B6O (Cmcm)
functional: r2SCAN
isochoric heat capacity (50 K): 0.7 J/(mol K)
isochoric heat capacity (100 K): 6.3 J/(mol K)
isochoric heat capacity (200 K): 35.7 J/(mol K)
isochoric heat capacity (298 K): 70.7 J/(mol K)
isochoric heat capacity (600 K): 133.0 J/(mol K)
isochoric heat capacity (1000 K): 157.5 J/(mol K)
observed: B0.857143O0.142857 (alloy, R-3m): heat capacity = 10.24 J/(mol K) (298.15 K, calorimetric data of Tsagareishvili et al.)

BaPt(AsO4)2 (C2/m, No. 12)
functional: r2SCAN
vibrational entropy (50 K): 26 J/(mol K)
vibrational entropy (100 K): 76 J/(mol K)
vibrational entropy (200 K): 170 J/(mol K)
vibrational entropy (298 K): 250 J/(mol K)
vibrational entropy (600 K): 422 J/(mol K)
vibrational entropy (1000 K): 565 J/(mol K)